Calculated properties

[r2SCAN] YNiCuZn (space group R3m): mean atomic volume = 17 A^3/atom
[r2SCAN+rVV10 shifted to the HSE06 gap] Ba4TiSb4 (space group P42/nmc): n_o(589 nm) = 3.25, n (E ∥ c, λ = 589 nm) = 2.94
[r2SCAN] V6RhSi (space group Pm-3): interband part of Im ε(ω) at a photon energy of 3 eV = 19, interband part of Im ε(ω) at a photon energy of 5 eV = 10
[r2SCAN with HSE06 band edges] CsNaTiO3 (space group Cmcm), Ba on Cs's site (remark: further charges may be stable): zero-phonon transition energy for hole capture by the q = 0 defect = 4.17 eV, reorganization energy for hole capture by the q = 0 defect = 0.95 eV, ⟨ħω⟩ (h⁺ capture, initial q = 0) = 71 meV, lower bound on the Huang–Rhys factor S for hole capture in charge state 0 = 13.3, ΔE_b (classical, nonradiative hole capture, q = 0) = 2.74 eV, emission maximum assuming radiative hole capture by a center of charge 0 = 3.22 eV
[r2SCAN] amorphous Si91Sr9 oxynitride with 22% N (remark: a learned potential made the glass): static dielectric constant ε_0 = 6.102
[r2SCAN+rVV10] C2/m CuAl(001)/P43212 Cu2S(101) junction (remark: this method failed a lab check: work of separation): ideal work of separation = 1.86 J/m²
[r2SCAN] Mg3Zr2Ga3 (space group Pmmm): interband part of Im ε(ω) at a photon energy of 0.5 eV = 27, interband part of Im ε(ω) at a photon energy of 0.75 eV = 19, interband part of Im ε(ω) at a photon energy of 1 eV = 19, interband part of Im ε(ω) at a photon energy of 1.25 eV = 22, interband part of Im ε(ω) at a photon energy of 1.5 eV = 21, interband part of Im ε(ω) at a photon energy of 2 eV = 21
[DD-RSH-CAM] Ca2ScSbO6 (space group P21/c), V_Sb defect (remark: further charges may be stable): E(3+/−) - E_VBM = 3.00 eV, E_CBM - E(3+/−) = 4.49 eV
[r2SCAN] YAu2Al4Si (space group P4/nmm): Si-site V_zz = -0.93 ×10²¹ V/m², asymmetry parameter of the electric field gradient at Si = 0.00
[r2SCAN] ScZrNiRu (space group Pmmm): number of 4d electrons per ruthenium atom in filled states = 7.5, ruthenium 4d band centre (filled states only, Fermi level at zero) = -2.53 eV
[r2SCAN+rVV10 with HSE06 band edges] WMoS4 (space group P-3m1), N_S defect, Wyckoff position 2d (1/3, 2/3, 0.94): number of unpaired electrons in the 0 charge state = 1, number of unpaired electrons in the -1 charge state = 0.00
[r2SCAN] Pb(CO3)2 (space group Pa-3), He_i defect: He binding energy (one added atom) = -0.07 eV, volume change on inserting one He atom = 0.8 Å^3, He-induced change in net cell magnetic moment (one atom added) = 0.00 Bohr magnetons
[r2SCAN with HSE06 band edges] BeGeN2 (space group I-42d), interstitial Ge, in equilibrium with the phases into which the crystal would decompose: formation energy at the VBM for charge state +2 = 4.09 eV, formation energy at the VBM for charge state +1 = 7.86 eV, formation energy at the VBM for charge state 0 = 10.65 eV, formation energy at the VBM for charge state -1 = 14.32 eV
[r2SCAN shifted to the HSE06 gap] Na5Tm4Si4O16F (space group I-4) (remark: 4f levels left out): direct-transition absorption onset at α = 1 × 10⁴ cm⁻¹ = 7.10 eV, calculated absorption onset relative to the band gap = 0.33 eV, direct-transition absorption onset at α = 10 × 10⁴ cm⁻¹ = 7.93 eV, α_dir(589 nm) = 0.00 per μm, maximum theoretical PV efficiency for a 0.5-micrometer-thick absorber (direct absorption only) = 0.0 %
[r2SCAN+rVV10] C5H6N2O4 (space group P-1): energy separation between the two highest valence bands = 0.23 eV
[r2SCAN] SrCaHf2O6 (space group Pmc21) (remark: signs depend on the cell's orientation): piezoelectric constant d15 = -1.8 pC/N, piezoelectric constant d24 = -2.5 pC/N, piezoelectric constant d31 = -1.1 pC/N, piezoelectric constant d32 = 0.5 pC/N, piezoelectric constant d33 = 0.5 pC/N
[DSH] C2H6Cl5TaS (space group Cmc21): calculated energy band gap = 5.1 eV
[r2SCAN] MnNi6Ir2 (space group P-1) (remark: metallic, and in good metals electrons carry most of the heat): Pugh's ratio B/G = 2.09, speed of sound (longitudinal) = 5.39 km/s, speed of sound (transverse waves) = 2.91 km/s, v_m = 3.25 km/s, Debye temperature = 424 K, amorphous limit of the lattice thermal conductivity = 1.2 W m-1 K-1
[HSE06] Na3MnNp2Se6 (space group C2/m): calculated smallest valence-to-conduction band separation at the same k-point = 1.56 eV
[r2SCAN] SrPdZn2 (space group Cmcm): density of electronic states at ε_F = 0.54 per eV per atom
[r2SCAN] Ru2Si (space group Pnma): shear modulus μ = 111 GPa, Young's modulus of elasticity = 293 GPa
[r2SCAN] ErTi2Ga4 (space group I4/mmm): net magnetic moment excluding 4f moments = 0.00 μB per formula unit
[PBEsol] SrY2Al9 (space group R-3m): mean atomic volume = 20 A^3/atom
[r2SCAN shifted to the HSE06 gap] Ba6Bi2Al12O27 (space group R3): refractive index n (λ → ∞) = 1.76, optical permittivity ε_opt = 3.10, index of refraction n for 589 nm light = 1.79, long-wavelength refractive-index anisotropy = 0.015, birefringence (λ = 589 nm) = 0.014, Abbe number (ν_d) = 38
[r2SCAN+U] Ti2O3 (space group Cc): effective electron mass in the b direction = 2.7 m₀, m_e* at 6° from [101] = 5.3 m₀, m_e* at 27° from [10−1] = 11 m₀
[Boltzmann equation in r2SCAN] rutile GeO2 (space group P42/mnm): ratio of coherence conductivity κ_c to total lattice thermal conductivity κ_L at 300 K (BTE with the r2SCAN functional) = 1.00 %, lattice thermal conductivity anisotropy ratio κ_max/κ_min at 300 K (BTE, r2SCAN) = 1.60, smallest principal value of the lattice thermal conductivity tensor at 300 K from the Boltzmann transport equation with r²SCAN = 39.01 W m-1 K-1, r2SCAN Boltzmann-equation mean phonon linewidth relative to frequency at 300 K = 0.90 %, r2SCAN direction-averaged lattice thermal conductivity κ_L at 300 K = 46.76 W m-1 K-1; vs measured: GeO2 (P42/mnm): thermal conductivity = 52.9 W/(m K) (film, 1100 nm, along c, 300 K, time-domain thermoreflectance)
[r2SCAN+rVV10] Na3Y2USe6 (space group C2/m): Y-site V_zz = 0.57 ×10²¹ V/m², asymmetry parameter of the electric field gradient at Y = 0.16
[r2SCAN] BaRhIrGa2 (space group I-4m2): Ba-site V_zz = -16.0 ×10²¹ V/m², asymmetry parameter of the electric field gradient at Ba = 0.00, modulus of the barium nuclear quadrupole coupling e²Qq/h = 91.3 MHz, highest Ba NQR frequency = 45.6 MHz, Rh-site V_zz = 7.15 ×10²¹ V/m², asymmetry parameter of the electric field gradient at Rh = 0.00
[r2SCAN] SrAuCuSi2 (space group I-4m2): mean atomic volume = 19 A^3/atom
[r2SCAN] GeSi8As7 (space group P2/m): shear modulus μ = 21 GPa, Young's modulus of elasticity = 52 GPa
[r2SCAN+rVV10] Ba2P2Se6 (space group P21/c): rms vibrational amplitude of Se in the a direction at 298 K = 0.125 Å, Se rms displacement from equilibrium along b, ⟨u_b²⟩^(1/2), at 298 K = 0.138 Å, rms vibrational amplitude of selenium in the c direction at 298 K = 0.118 Å
[r2SCAN] Pb3Zr2TiO9 (space group P3m1): maximum longitudinal piezoelectric stress coefficient = 8.58 C/m2, magnitude of the hydrostatic piezoelectric strain constant = 16.6 pC/N, largest longitudinal piezoelectric voltage constant = 82.1 mV m/N, highest thickness coupling coefficient k_t² = 36.7 %, maximum squared thickness-shear coupling factor = 76.1 %, maximum e_31,f of a clamped film = 15.1 C/m2